Calculated properties

With GGA-PBE, we obtain for a (111)-oriented film of Fe3Pt (around 9 Å in thickness) a calculated VBM–CBM gap of 0.0 eV.
With r2SCAN meta-GGA, we obtain for a neutral vacant phosphorus site in Ca2Be4As3P (P1, no. 1) (supercell size: 50 atoms, reference: pure elements) a formation enthalpy of 4.3 eV.
Calculations on the (0001) surface of K2Pd3Ge (R-3m) with r2SCAN meta-GGA yield a surface formation energy of 0.5 J m-2.
With r2SCAN+U+rVV10, we obtain for AgFeOBr2 (C2/c, no. 15) a formation enthalpy of -0.8 eV atom⁻¹.
With r2SCAN meta-GGA, we obtain for CuInGeO4 (R3m) a mass per unit volume of 5.83 g/cm^3, a formation energy ΔEcp relative to the most competing phases of 286 meV atom⁻¹, an E_coh per atom of 4.35 eV atom⁻¹ and a total density of states (TDOS) at EF of 0.15 per eV per atom.
Calculations on Bi5Re2O12 (C2/m, no. 12) with GGA-PBEsol yield a magnetic moment per atom of 0.0 Bohr magnetons per atom.
Calculations on UScB4 (P6/mmm, no. 191) with PBEsol, harmonic yield a maximum lattice vibrational frequency at the PBEsol level of 845 cm⁻¹, a PBEsol frequency of the most unstable phonon mode (negative, or 0 if no mode is unstable) of 0 cm⁻¹ and a minimum PBEsol ω_opt at Γ (< 0 if imaginary) of 195 cm⁻¹.
Calculations on hexagonal close-packed elemental sodium with GGA-PBE yield a ρ0λ averaged over transport directions of 14.07 10⁻¹⁶ Ω m², a ρ0λ within the basal plane of 14.09 10⁻¹⁶ Ω m², a ρ0λ along c of 14.04 10⁻¹⁶ Ω m², a νH of 0.296, a vL (polycrystal) of 3.665 km s⁻¹ and an aggregate shear-wave velocity VS of 1.973 km s⁻¹. As measured, Na (Im-3m) has a Poisson's ratio of 0.34, a longitudinal speed of sound of 3310 m/s (293 K) and a transverse speed of sound of 1620 m/s.
With GGA-PBEsol, we obtain for B2 ScAg (uniaxial strain ∥ [001]: +1%) a mean atomic volume of 19 A^3/atom. In experiments on unstrained ScAg (Pm-3m), the volume is 19.86 Å³/atom (diffraction).
With r2SCAN+rVV10, we obtain for LiMgPS4 (I-4, no. 82) a formation enthalpy of -1.0 eV atom⁻¹.
Calculations on NaCaF3 (R3c, no. 161) with HSE06 hybrid DFT yield a calculated lowest direct bandgap of 8.96 eV.
With GGA-PBE, we obtain for La4SbSe3 (Pm-3m) a formation enthalpy of -1.8 eV atom⁻¹.